Within r²SCAN, SrGe2O5 (No. 2) is found to have a dω/dP of the highest-frequency phonon of 5.7 cm-1/GPa, a mode gamma of the highest-energy phonon of 0.72 and a K of 108 GPa.
RuAl2 (I4/mmm) was studied in r²SCAN, where its dω/dP of the highest-frequency phonon equals 3.1 cm-1/GPa, its mode gamma of the highest-energy phonon equals 1.26, its minimum mode Grüneisen parameter for frequencies at or above 50 cm-1 equals 1.26 and its K equals 184 GPa.
CsCl-type IrGa was studied in r²SCAN, where its dω/dP of the highest-frequency phonon equals 2.2 cm-1/GPa, its mode gamma of the highest-energy phonon equals 3.04, its minimum mode Grüneisen parameter for frequencies at or above 50 cm-1 equals 3.04 and its K equals 244 GPa.
Zr2Co (No. 140) was studied in r²SCAN, where its dω/dP of the highest-frequency phonon equals 3.1 cm-1/GPa, its mode gamma of the highest-energy phonon equals 1.54 and its K equals 107 GPa. In experiments on it, the bulk modulus is 100 GPa (tetragonal CuAl2-type, 303 K, high-pressure synchrotron XRD).
Within r2SCAN+rVV10, CdInPS (No. 160) is found to have a dω/dP of the highest-frequency phonon of 6.1 cm-1/GPa, a mode gamma of the highest-energy phonon of 1.28, a minimum mode Grüneisen parameter for frequencies at or above 50 cm-1 of 0.8 and a K of 66 GPa.
Y5ScN6 (No. 12) was studied in r²SCAN, where its dω/dP of the highest-frequency phonon equals 3.8 cm-1/GPa, its mode gamma of the highest-energy phonon equals 1.14, its minimum mode Grüneisen parameter for frequencies at or above 50 cm-1 equals 0.98 and its K equals 174 GPa.
Hf6Al2N (No. 225) was studied in r²SCAN, where its dω/dP of the highest-frequency phonon equals 6.2 cm-1/GPa, its mode gamma of the highest-energy phonon equals 1.70, its minimum mode Grüneisen parameter for frequencies at or above 50 cm-1 equals 0.5 and its K equals 138 GPa.
Within r²SCAN, CeOsSi (No. 129) is found to have a dω/dP of the highest-frequency phonon of 2.5 cm-1/GPa, a mode gamma of the highest-energy phonon of 0.54, a minimum mode Grüneisen parameter for frequencies at or above 50 cm-1 of 0.36 and a K of 78 GPa.
Zr2TiAl (Fm-3m) was studied in r²SCAN, where its dω/dP of the highest-frequency phonon equals 4.0 cm-1/GPa, its mode gamma of the highest-energy phonon equals 1.49, its minimum mode Grüneisen parameter for frequencies at or above 50 cm-1 equals 1.07 and its K equals 103 GPa.